Computed values

trigonal Pd2AgSe3 (P-3m1, #164); DFT-r2SCAN; average partial charge on silver by Bader partitioning: 0.36 e; average partial charge on palladium by Bader partitioning: 0.18 e; average partial charge on selenium by Bader partitioning: -0.24 e
orthorhombic Al3Fe2La5 (Cmcm, #63); DFT-r2SCAN; shortest Fe–Fe distance: 2.35 Å; minimum Fe–Al interatomic distance: 2.53 Å; minimum La–Fe interatomic distance: 2.89 Å; minimum La–Al interatomic distance: 3.21 Å
monoclinic Cu2Nd4O7 (C2/m, #12); DFT-r2SCAN (remark: 4f levels left out); energy above hull (E_hull): 38 meV per atom; ρ: 7.04 g cm⁻³
Zn2Hg4Se5Te (P3m1), +3% biaxial strain in the (10-10) plane; SOGGA; wavenumber of the lowest-lying optical phonon at the Brillouin zone centre (negative if imaginary): 17.09 cm^-1
ZrMn2Ge2, film, in (100) orientation,, thickness ≈ 8 Å, indices referred to the ordered cell; DFT-PBEsol; cell parameter a: 3.751 Å; b: 10.65 Å; mean nearest-neighbour (NN) spacing: 2.460 Å; vertical height h between the lowest and highest atoms: 5.961 Å
NiTeO4 (P21/c); DFT-HSE06; maximum absolute local magnetic moment on Ni (atomic-sphere integration): 1.72 μB
HfSn4S6Se4 (P3m1), -1.5% biaxial strain in the (0001) plane; PET-OMat-S+D3(BJ) (machine-learned potential); volume per atom: 23.1 Å³ per atom
Ge6Si10Te49Se35 glass (at.%); r2SCAN+rVV10 (remark: a learned potential made the glass; the alloy has partly unmixed; its conductivities tend to be high); Cahill–Pohl κ_min at 300 K: 0.23 W m-1 K-1; Cahill minimum lattice thermal conductivity κ_min at high temperature: 0.23 W m-1 K-1; compressional wave velocity: 2.12 km/s; transverse elastic wave velocity: 1.14 km/s
TlCuFe2Se4 (P31); HSEsol; theoretical band gap: 1.42 eV
monoclinic Rb3BAs2 (C2/c, #15), P = 1.5 GPa; DFT (LDA); volume per atom: 29.7 Å³ per atom; vs measured: Rb3BAs2 (C2/c) at ambient pressure: volume = 34.62 Å³/atom (diffraction)
schafarzikite-type MgSb2O4, Li substitutional on Mg (LiMg), growth conditions most conducive to defect formation; r2SCAN with HSE06 band edges (remark: further charges may be stable); charge-state 0 formation energy (EF at the VB maximum): 1.78 eV; charge-state -1 formation energy (EF at the VB maximum): 2.55 eV
orthorhombic Hg2ZnTe3 (I212121, #24); mBEEF; electronic density of states near the Fermi level (within about 0.4 eV): 0.068 states/eV per atom
rhombohedral SmRbS2 (R-3m, #166); r2SCAN+rVV10; conduction-band effective mass: 0.55 m_e
beta-TiFeH (Pmma); DFT-r2SCAN; reflectivity at 450 nm: 49 %; reflectivity at 550 nm: 46 %; reflectivity at 633 nm: 45 %; reflectivity at 650 nm: 45 %
orthorhombic VAuRb2Se4 (Fddd, #70); r2SCAN+rVV10; minimum V–Se interatomic distance: 2.31 Å; minimum Au–Se interatomic distance: 2.57 Å; minimum Rb–Se interatomic distance: 3.40 Å
monoclinic Pd3Rh (C2/m, #12); PBEsol+DMFT; maximum long-time d-shell magnetic moment in the paramagnetic phase: 0.364 μB; largest instantaneous d-shell moment m_inst: 1.313 μB; QP mass enhancement: 1.318
monoclinic AuPbAg2Br8 (P2/m, #10); r2SCAN+rVV10; magnetisation μ0M: 0.038 T; P(EF): 0.0 %
R-3m CdCl2(0001) on P63/m Si3N4(0001); r2SCAN+rVV10; interfacial work of separation: 0.277 J/m²; minimum distance across the interface d_min: 3.01 Å; interface dipole: -0.622 eV
amorphous Ge40As13S31Te16; r2SCAN+rVV10 (remark: a learned potential made the glass; this method failed its lab check; its conductivities tend to be low); Allen–Feldman thermal conductivity κAF at T = 100 K: 0.162 W m-1 K-1; Allen–Feldman thermal conductivity κAF at T = 150 K: 0.175 W m-1 K-1; Allen–Feldman thermal conductivity κAF at T = 200 K: 0.180 W m-1 K-1; Allen–Feldman thermal conductivity κAF at T = 250 K: 0.183 W m-1 K-1; Allen–Feldman thermal conductivity κAF at T = 400 K: 0.187 W m-1 K-1; Allen–Feldman thermal conductivity κAF at T = 500 K: 0.187 W m-1 K-1
RhPt2Al2 (Cmmm); DFT-r2SCAN; cell parameter a: 2.917 Å; b: 16.76 Å; c lattice constant: 2.956 Å; ρ: 12.57 g cm⁻³; mean nearest-neighbour (NN) spacing: 2.546 Å; average distance between Al and its 13 nearest neighbours: 2.715 Å
orthorhombic Cu4CdCaO6 (Pmm2, #25); SevenNet-l3i5 (machine-learned potential); VRH shear modulus G: 26.24 GPa; Hill-averaged Young's modulus: 69.40 GPa; Poisson's ratio νH in the Hill approximation: 0.322; isotropic aggregate VP: 4.261 km/s; S-wave velocity of the polycrystalline material: 2.182 km/s; Debye temperature ΘD from the average sound velocity: 312.6 K
Ca4Pb6Si6O21Cl2 (P63/m); r2SCAN+rVV10; bulk modulus: 59 GPa
Ti2Mo3Si4 (P21/c); DFT-r2SCAN; titanium 3d density of states at the Fermi energy per eV per titanium atom: 1.06; molybdenum 4d density of states at the Fermi energy per eV per molybdenum atom: 1.03; silicon 3p density of states at the Fermi energy per eV per silicon atom: 0.10
monoclinic ZnCu2SiS4 (Pc, #7), uniaxial [100] strain of +2%, laterally clamped; DFT-PBEsol; theoretical minimum direct band gap: 1.501 eV; vs measured: unstrained ZnCu2SiS4 (wurtz-stannite, Pmn21): smallest direct gap = 3.48 eV (single crystal, E parallel to c, extrapolated to 0 K, piezoreflectance)
Sr2MgMoO6 (I4/m), Li on Mg's site; r2SCAN with HSE06 band edges (remark: further charges may be stable); unpaired electron number in the q = +2 state: 1; unpaired electron number in the q = -1 state: 0.00
orthorhombic Zn6Rh5 (Immm, #71); DFT-r2SCAN; bulk modulus: 164 GPa
Pb2Si6C7Ge (R3m); GFN1-xTB (tight binding); theoretical band gap: 0.40 eV
rhombohedral Sn3Bi2Te6 (R-3m, #166); r2SCAN+rVV10; minimum Bi–Te interatomic distance: 3.06 Å; minimum Sn–Te interatomic distance: 3.14 Å
cubic Cr5AlS8 (F-43m, #216), T/K = 600; DFT-r2SCAN; ω at 50% κph accumulation (100 nm grains): 76 cm^-1; ω at 90% κph accumulation (100 nm grains): 193 cm^-1
GaInZn, film, in (001) orientation,, thickness ≈ 12 Å, indices referred to the ordered cell, Al substituted for the outermost Ga; OFR2 (remark: doubtful); electronic density of states near the Fermi level (within about 0.2 eV): 0.357 states/eV per atom
Pd3AuBi (P21/m); DFT-r2SCAN; number of 4d electrons per palladium atom in filled states: 9.4; centre of gravity of the occupied Pd 4d states with respect to the Fermi energy: -2.48 eV; number of 5d electrons per gold atom in filled states: 9.7; centre of gravity of the occupied Au 5d states with respect to the Fermi energy: -4.29 eV; number of 6s electrons per bismuth atom in filled states: 1.8; centre of gravity of the occupied Bi 6s states with respect to the Fermi energy: -11.14 eV
Ga2SbSe4 (P4/nnc); r2SCAN+rVV10 shifted to the HSE06 gap; refractive index in the long-wavelength limit: 2.94; optical dielectric constant: 8.64; RI at 589 nm: 3.33; long-wavelength refractive-index anisotropy: 0.194; optical birefringence at 589 nm: 0.338; direct-transition absorption onset at α = 1 × 10⁴ cm⁻¹: 2.68 eV